Benchmark for calcite-type MgCO3

Entropy at 300 K. Calculations give 62.6 J/(K mol MgCO3) with r2SCAN, 65.45 J/(K mol MgCO3) with PBEsol and 65.25 J/(K mol MgCO3) with PET-OMAD-S (machine-learned potential). In the lab it is 65.7 J/(mol K) (standard entropy, magnesite, 298.15 K), 66 J/(mol K) (standard entropy, 298 K) and 65 J/(mol K) (standard entropy, 298 K).

C44. Calculations give 56.3 GPa with optB88-vdW, 62.6 GPa with r2SCAN0, 60.3 GPa with HSE06+D3, 57.26 GPa with PET-OMAD-S (machine-learned potential), 55.4 GPa with PBE0, 58.1 GPa with MS2, 52.5 GPa with B3LYP, 62.5 GPa with LDA, 48.8 GPa with PBE, 55 GPa with HSE06, 56.17 GPa with PBEsol, 59.2 GPa with r2SCAN, 48.7 GPa with BEEF-vdW and 62.2 GPa with r2SCAN+rVV10. In the lab it is 54.8 GPa (ultrasonic), 58.4 GPa (Brillouin scattering) and 59.7 GPa (Brillouin spectroscopy).

Grüneisen parameter at 300 K. Calculations give 1.142 with PET-OMAD-S (machine-learned potential), 1.329 with r2SCAN and 1.322 with PBEsol. Experiment gives 1.4 (magnesite, macroscopic thermodynamic value), 1.32 (magnesite, 298 K) and 1.35 (single crystal, 298 K, thermodynamic, with Hill average bulk modulus).

Bulk modulus. Calculations give 126 GPa with LDA, 119 GPa with r2SCANh, 105 GPa with AM05, 103 GPa with PBE, 117 GPa with r2SCAN, 113.4 GPa with PBEsol, 104 GPa with PBE+D3, Reuss's bound, as under hydrostatic pressure, 112 GPa with vdW-DF3-opt2, 100 GPa with revPBE+D3, Reuss's bound, as under hydrostatic pressure, 106 GPa with rev-vdW-DF2, Reuss's bound, as under hydrostatic pressure, 113 GPa with PBE0, 116 GPa with AFQMC on the volume (with the RPA's size correction and r2SCAN+rVV10's curve), 88.2 GPa with RPBE, Reuss's bound, as under hydrostatic pressure and 113 GPa with HSE06. Experiment gives 113.8 GPa (calcite type, 298 K, adiabatic, Hill average of single-crystal stiffnesses, ultrasonic pulse) and 103 GPa (magnesite, powder, K0' = 4, high-pressure X-ray diffraction).

Longitudinal speed of sound. Calculations give 8.4 km/s with r2SCAN, 8.214 km/s with PBEsol, 8.044 km/s with MACE-MPA-0 (machine-learned potential) and 8.291 km/s with PET-OMAD-S (machine-learned potential). Experiment gives 8.2 km/s (magnesite) and 8.241 km/s (calcite type, 298 K, Hill average of single-crystal stiffnesses, ultrasonic pulse).

Lattice constant a. Calculations give 4.678 Å with rVV10, 4.657 Å with B3LYP, 4.633 Å with PBE0, 4.724 Å with revPBE, 4.664 Å with rev-vdW-DF2, 4.648 Å with PBEsol, 4.629 Å with r2SCAN+D4, 4.71 Å with BLYP, 4.626 Å with r2SCAN+rVV10, 4.664 Å with vdW-DF-cx, 4.634 Å with HSE06, 4.685 Å with PBE, 4.598 Å with LDA and 4.634 Å with r2SCAN. In the lab it is 4.62 Å (magnesite).